Simulation summary

- hexagonal C2Hf4SSb (space group P-6m2): r²SCAN worst-axis ρ_0λ 60.4 ×10⁻¹⁶ Ω m²
- monoclinic Mg3SSe2SnTe (space group Cm): PET-MAD-S 1.6 (machine-learned potential) isotropic shear modulus μ (Hill approximation) 28.77 GPa, Young's modulus (Voigt–Reuss–Hill average) 72.45 GPa, ω_max(Γ) of the simulation cell 280.3 cm^-1, mixing enthalpy with respect to Cm Mg3SnSSe3 and Cm Mg3SnSTe3 13.63 meV/atom, isotropic Poisson ratio (VRH) 0.259, longitudinal wave velocity of the polycrystalline aggregate 4.407 km/s
- monoclinic AgGa5Se8 (space group C2): r2SCAN shifted to the HSE06 gap static index of refraction (electronic only) 2.65, optical dielectric constant 7.04, n(589 nm) 2.91, Δn (long-wavelength limit) 0.028, birefringence at 589 nm 0.074, direct-transition absorption onset at α = 1 × 10⁴ cm⁻¹ 1.80 eV
- tetragonal GaO6Sr2Ta (space group I4/m), Na atom occupying a Sr lattice site: the study of a defect (r2SCAN, against HSE06's band edges, with one trapped carrier's self-interaction removed) defect formation enthalpy at mid-gap E_F under the growth conditions most favourable to the defect -0.33 eV
- monoclinic C3Ge7Sn2 (space group Cm), neutral Ge vacancy (site 2 of 7), 48-site supercell: r²SCAN electronic density of states near the Fermi level (within about 0.4 eV) 0.145 states/eV per atom
- rhombohedral Au9BaBi2 (space group R-3m): r²SCAN ε_2^inter(3 eV) 16, ε_2^inter(5 eV) 5.9
- film of Hf(0001) on MgO(110): r2SCAN+rVV10 vertical distance across the interface 2.28 angstrom
- trigonal Sc2Te3 (space group P-31c): r2SCAN+rVV10 shifted to the HSE06 gap n(E ⊥ c) at 589 nm 4.25, real part of the refractive index for E ∥ c at 589 nm 2.93
- tetragonal Cu6Sb5Sr2 (space group I4/mmm): r²SCAN unscreened Drude plasma energy 3.04 eV, minimum Drude plasma frequency over polarization directions 2.52 eV, lowest plasmon energy ħω_pl 13.59 eV, solar absorptance α_s (opaque) 52 %, visible light transmission (VLT) through a 10 nm film 24 %, width of the photon-energy range with hyperbolic dispersion 0.00 eV
- monoclinic BiNi2SbSr (space group P2_1/m): r²SCAN ε_2^inter(0.5 eV) 74, ε_2^inter(0.75 eV) 41, ε_2^inter(1 eV) 28, ε_2^inter(1.25 eV) 15, ε_2^inter(1.5 eV) 12, ε_2^inter(2 eV) 7.8
- zinc-blende GaP (space group F-43m): r2SCANh average volume per atom 20.2 A^3/atom [experiment: volume 20.24 Å³/atom (diffraction)]
- CdNiF4, (010) film, about 10 Å thick ({110} on the underlying tetragonal axes), with H for the outermost F: r²SCAN magnetic moment 0.33 Bohr magnetons per atom
- orthorhombic Ag3Al5Ba (space group Cmcm): r²SCAN Drude plasma frequency 3.92 eV, square root of the mean-square Fermi velocity 6.24 ×10⁵ m/s, figure of merit ρ_0λ 21.1 ×10⁻¹⁶ Ω m², smallest principal plasma frequency 3.16 eV, highest plasma frequency ω_p in any direction 4.93 eV, ρλ along the most favorable axis 14.0 ×10⁻¹⁶ Ω m²
- cubic Ca6HfO8 (space group Fm-3m): r²SCAN optical dielectric constant 3.39, ε_ion 9.04, index of refraction 1.84, birefringence Δn 0.000, normal-incidence reflectance below the band gap 0.088, electronic polarizability 22.9 Å³ per formula unit
- monoclinic Al4Li2N8NbV (space group P2_1), (0 0 1) surface: r²SCAN surface energy 1.80 J/m2
- orthorhombic CrS3Th (space group Pnma), at T = 300 K: r²SCAN median free path ℓ of the phonons that carry heat 18 nm, median group velocity of heat-carrying phonons 2.1 km/s, thermal-conductivity-weighted median phonon lifetime 9.4 ps
- cubic ordered Cd0.875Zn0.125Te (space group F-43m), Li atom occupying a Cd lattice site, 24g position, fractional coordinates 0.0, 0.25, 0.25, growth environment where the defect forms most readily: r2SCAN+rVV10 with HSE06 band edges defect formation energy ΔH_D,q (q = +1, E_F = E_V) 1.21 eV, defect formation energy ΔH_D,q (q = 0, E_F = E_V) 0.87 eV, defect formation energy ΔH_D,q (q = -1, E_F = E_V) 0.95 eV
- tetragonal LiPb2Y (space group P4/mmm): r²SCAN orbital-resolved DOS at E_F for Y 4d (eV⁻¹ per Y atom) 0.62, orbital-resolved DOS at E_F for Pb 6s (eV⁻¹ per Pb atom) 0.046, orbital-resolved DOS at E_F for Pb 6p (eV⁻¹ per Pb atom) 0.35
- Cl2Fe, free-standing 2D crystal, bilayer, parallel stacking, Cl over Fe: r2SCAN+rVV10 cell length a 3.496 angstrom, average distance from each atom to its closest neighbor 2.451 angstrom, height difference Δz between the highest and lowest atoms 8.650 angstrom, distance between the centres of the two layers 5.868 angstrom
- orthorhombic F4H2Sr (space group Fddd): a hybrid's calculation of manganese's light (HSE06 ΔSCF on r2SCAN+U's structure, scaled to measurement) emission energy E_em of Mn²⁺ 2.44 eV
- Ba2InTiO6 (space group Fm-3m): HSE calculated E_g 0.00 eV
- BaPt2InSn (space group P21/m), (001) surface, ending in half a plane of Ba over Pt: r²SCAN electron work function 2.07 eV
- rhombohedral F6IrPd (space group R-3): r²SCAN C11 57.7 GPa, C12 16.3 GPa, C13 35.3 GPa, C33 73.4 GPa, C44 36.2 GPa, C14 -16.7 GPa
- rhombohedral FeMgO3 (space group R-3): r2SCAN+U phonon free energy at 50 K 71 meV/atom, phonon free energy at 100 K 70 meV/atom, phonon free energy at 200 K 65 meV/atom, phonon free energy at 298 K 52 meV/atom, phonon free energy at 600 K -22 meV/atom, phonon free energy at 1000 K -175 meV/atom